Q: What does r2SCAN+rVV10 give for RuTa2O7 [C2/c]?
A: The density is 8.37 g/cc, the E_hull (compound itself excluded from the hull) is 41 meV/atom and the cohesive energy is 6.85 eV atom⁻¹.

Task: estimate the r2SCAN+D3(BJ) result for CsGeSbBr6 [P312, No. 149].
Answer: lowest optical phonon frequency at Γ (imaginary shown as negative) -56.25 cm⁻¹, ⟨ε_∞⟩ 3.724, long-wavelength index of refraction (isotropic average) 1.930 and signed birefringence (n_ε − n_ω) -0.289

Q: What does HSE06 hybrid DFT give for MgHfTeO6 [P-31c, No. 163]?
A: The theoretical band-gap energy is 4.7 eV.

Q: What does MACE-MPA-0 (machine-learned potential) give for Sn [Pm-3m]?
A: The volume is 29 A^3/atom.
Experiment gives Sn (I41/amd) a volume of 27.06 Å³/atom (298 K, diffraction).

Task: estimate the r2SCAN meta-GGA result for Ti2Ru5GaB2 [P4/mbm, No. 127].
Answer: reflectance at a wavelength of 450 nm 53 %, reflectance at a wavelength of 550 nm 53 %, reflectance at a wavelength of 633 nm 55 % and reflectance at a wavelength of 650 nm 54 %

Task: estimate the PET-OMat-S (machine-learned potential) result for NaAg4Br5 [I4/mmm].
Answer: lowest optical phonon frequency at Γ (imaginary shown as negative) 21.87 cm⁻¹

Q: What does r2SCAN+rVV10 give for CoPt2IrTe6 [P2/m, No. 10]?
A: The net magnetic moment μ is 0.1 Bohr magnetons per atom.

Q: What does r2SCAN meta-GGA give for Sm3Sb5O12 [I-43m, No. 217]?
A: The volume is 16 A^3/atom.
In experiments on it, the volume is 16.80 Å³/atom (diffraction).

Q: What does r2SCAN+U give for Y2CoMnO6 [P21/c]?
A: The manganese electric field gradient (V_zz) is 1.22 ×10²¹ V/m², the Mn quadrupolar asymmetry parameter η_Q is 0.44, the unsigned quadrupole coupling constant (QCC) of Mn is 9.74 MHz and the maximum manganese nuclear quadrupole resonance (NQR) frequency is 2.82 MHz.

Task: estimate the HSE06 hybrid DFT result for wolframite InTaO4 [P2/c].
Answer: theoretical smallest direct band-gap energy E_g,dir 5.51 eV, theoretical energy gap including spin-orbit interaction 5.32 eV and theoretical lowest direct bandgap including spin-orbit interaction 5.50 eV

Q: What does DFT (PBEsol) give for ordered MgSe0.5Te0.5 [P3m1, No. 156]?
A: The volume is 30 A^3/atom.

Task: estimate the r2SCAN meta-GGA result for PdSi3 [P31m, No. 157] (without spin polarization).
Answer: enthalpy of formation -0.2 eV atom⁻¹

Task: estimate the r2SCAN+U result for the (0 0 1) surface of Na3CoO3 [P-1, No. 2] (terminated by Na over O).
Answer: energy of occupied surface states above the valence band maximum 0.17 eV and mean in-plane tensile surface stress 0.7 N/m

Q: What does r2SCAN-L give for HgPt4Te3 [Pm, No. 6]?
A: The density is 11.88 g/cc and the DOS at E_F is 0.49 per eV per atom.

Task: estimate the r2SCAN meta-GGA result for HfTaSi2As2 [P4mm, No. 99].
Answer: volume 17 A^3/atom

Task: estimate the r2SCAN+rVV10 result for Sr3As4O12Cl2 [P-3].
Answer: density 4.27 g/cc, E_hull (compound itself excluded from the hull) 36 meV/atom and cohesive energy 4.71 eV atom⁻¹

Q: What does r2SCAN with HSE06 band edges give for substitutional Dy on the Li site (Dy_Li) in Li8Ta2O9 [P-1, No. 2] (crystallographic site 2i, (x, y, z) = (0.29, 0.63, 0.05)) (remark: further charges may be stable)?
A: The ZPL for capture of a valence-band hole (initial charge state +1) is 4.73 eV, the average phonon energy ⟨ħω⟩ for hole trapping at a defect of charge +1 is 79 meV and the E_em (radiative h⁺ capture, initial charge +1) is 3.64 eV.

Q: What does r2SCAN with HSE06 band edges give for substitutional Ge on the B site (Ge_B) in Cd2B2O5 [P-1, No. 2] (crystallographic site 2i, (x, y, z) = (0.33, 0.33, 0.66))?
A: The (-1/+1) defect level above the top of the valence band is 3.08 eV and the (-1/+1) defect level below the bottom of the conduction band is 1.28 eV.

Q: What does r2SCAN meta-GGA give for TiCoGa5 [P4/mmm, No. 123]?
A: The d_NN(Co–Ga) is 2.40 Å, the nearest-neighbour Ga–Ga distance is 2.60 Å and the d_NN(Ti–Ga) is 2.78 Å.

Q: What does r2SCAN meta-GGA give for Ti2Co [I4/mmm, No. 139]?
A: The net magnetic moment μ is 0.2 Bohr magnetons per atom.

Task: estimate the r2SCAN+U result for CaCo2Tc2O8 [Imm2].
Answer: enthalpy of formation -1.7 eV atom⁻¹

Task: estimate the DFT (PBEsol) result for the (0 0 1) surface of ErSnGe [Cmcm, No. 63] (4.0 Å thick layer).
Answer: net magnetic moment μ 0.9 Bohr magnetons per atom

Task: estimate the DFT (PBEsol) result for substitutional Mn on the Cr site (Mn_Cr) in NaCrF6 [R-3, No. 148] (1 of 4 replaced).
Answer: N(E) within ~0.4 eV of E_F 0.516 states/eV per atom, spin polarization near the Fermi level 98.38 %, net spin magnetic moment per cell 5 μ_B and largest local magnetic moment (spin contribution) 1.981 μ_B

Task: estimate the PBEsol+SOC result for hcp Co [P6_3/mmc, No. 194] (AFM ↑↓↑↓).
Answer: net magnetic moment μ 0.0 Bohr magnetons per atom
In the lab, Co (P63/mmc) shows a saturation moment per atom of 1.72 μB (from saturation magnetisation).

Task: estimate the PET-OMat-S+D3(BJ) (machine-learned potential) result for In7GaN5As3 [P3m1, No. 156].
Answer: VRH shear modulus G 23.42 GPa, Hill-averaged Young's modulus 64.36 GPa, C11 123.2 GPa, C12 66.66 GPa, C13 57.26 GPa and C33 159.0 GPa

Q: What does PET-OMat-S (machine-learned potential) give for MgCuAs [P63mc]?
A: The compression modulus is 84 GPa.

Q: What does r2SCAN+rVV10 give for La2PtSe [R-3m, No. 166]?
A: The D(E_F) is 0.47 per eV per atom.

Task: estimate the r2SCAN+U result for Ag5Cr2Cl12 [C2/m, No. 12].
Answer: D(E_F) 0.083 per eV per atom

Q: What does r2SCAN meta-GGA give for La2Pd2AsPO2 [P4mm]?
A: The enthalpy of formation is -2.1 eV atom⁻¹.

Q: What does r2SCAN+U give for Sc2AlMoO6 [R3, No. 146]?
A: The m_e* is 4.20 mₑ.

Task: estimate the r2SCAN meta-GGA result for CoIrGaAl [P4mm, No. 99].
Answer: unsigned quadrupole coupling constant (QCC) of Ga 4.30 MHz, maximum gallium nuclear quadrupole resonance (NQR) frequency 2.15 MHz, aluminum electric field gradient (V_zz) 0.20 ×10²¹ V/m², Al quadrupolar asymmetry parameter η_Q 0.00, unsigned quadrupole coupling constant (QCC) of Al 0.694 MHz and maximum aluminum nuclear quadrupole resonance (NQR) frequency 0.208 MHz

Task: estimate the HSE06 hybrid DFT result for an interstitial H atom (H_i) in K-phase YSiO2N [C2/c, No. 15] (remark: By its imaginary polar vibration the perfect crystal would distort at 0 K, and these numbers are for the undistorted form).
Answer: (-1/+1) defect level above the top of the valence band 3.79 eV and (-1/+1) defect level below the bottom of the conduction band 1.98 eV